How well do first-principles methods describe tetragonal BaO2?

Bulk modulus
- calculated, MACE-MPA-0 (machine-learned potential): 83.83 GPa
- calculated, r²SCAN+rVV10: 82 GPa
- calculated, PBE+D3: 67.62 GPa
- calculated, DFT (r2SCAN): 77 GPa
- calculated, DFT (PBE): 66.97 GPa
- calculated, AFQMC on the volume (with the RPA's size correction): 80.2 GPa
- calculated, DFT (LDA): 90.96 GPa
- calculated, DFT (PBEsol): 79.33 GPa
- calculated, PET-OMat-S (machine-learned potential): 65.95 GPa
- calculated, PET-OMAD-S (machine-learned potential): 76.4 GPa
- experiment: 105 GPa

Lattice constant a
- calculated, DFT (r2SCAN): 3.81 Å
- calculated, B3LYP: 3.857 Å
- calculated, DFT (PBE): 3.836 Å
- calculated, PBE0: 3.803 Å
- calculated, DFT (PBEsol): 3.773 Å
- calculated, r²SCAN+D3: 3.797 Å
- calculated, HSEsol: 3.763 Å
- calculated, DFT (LDA): 3.734 Å
- calculated, r²SCAN+rVV10: 3.791 Å
- calculated, r²SCANh: 3.803 Å
- calculated, r²SCAN+D4: 3.801 Å
- calculated, hybrid DFT (HSE06): 3.805 Å
- calculated, RPBE: 3.877 Å
- calculated, HSE06+D3: 3.764 Å
- experiment: 3.78 Å (diffraction)
- experiment: 3.816 Å (C11, tetragonal)
- experiment: 5.351 Å (tetragonal)

Entropy at 300 K
- calculated, DFT (PBEsol): 91.5 J/(K mol BaO2)
- calculated, PET-OMAD-S (machine-learned potential): 90.66 J/(K mol BaO2)
- experiment: 93.1 J/(mol K) (standard entropy, 298 K)

Static dielectric constant
- calculated, PBE+D3(BJ): 15.75
- calculated, PBE0: 15.2
- calculated, PBE+D3: 16.6
- calculated, DFT (r2SCAN): 14
- calculated, RPBE: 25
- calculated, r²SCANh: 13.4
- calculated, hybrid DFT (HSE06): 15.8
- calculated, r²SCAN+D3: 13.4
- calculated, B3LYP: 15.9
- calculated, DFT (PBEsol): 15.89
- calculated, HSE06+D3: 13.6
- calculated, DFT (PBE): 18.45
- calculated, revPBE+D3: 17.6
- calculated, DFT (LDA): 13.46
- experiment: 10.7 (298 K, at 2 MHz)

Density
- calculated, DFT (PBE): 5.447 g/cm³
- calculated, r²SCAN+rVV10: 5.74 g/cm³
- calculated, r²SCANh: 5.68 g/cm³
- calculated, r²SCAN0: 5.73 g/cm³
- calculated, r²SCAN+U+rVV10: 5.74 g/cm³
- calculated, DFT (r2SCAN): 5.65 g/cm³
- calculated, hybrid DFT (HSE06): 5.664 g/cm³
- calculated, rev-vdW-DF2: 5.69 g/cm³
- calculated, PBE0: 5.67 g/cm³
- calculated, DFT (PBEsol): 5.849 g/cm³
- experiment: 5.43 g/cm³ (tetragonal)

Heat capacity at 300 K
- calculated, DFT (PBEsol): 69.3 J/(K mol BaO2)
- calculated, PET-OMAD-S (machine-learned potential): 69.24 J/(K mol BaO2)
- calculated, DFT (r2SCAN): 68.1 J/(K mol BaO2)
- experiment: 66.9 J/(mol K) (heat capacity, 298 K)
- experiment: 67.3 J/(mol K) (heat capacity, 298.15 K)
- experiment: 16.1 cal/(mol K) (heat capacity, 298.15 K)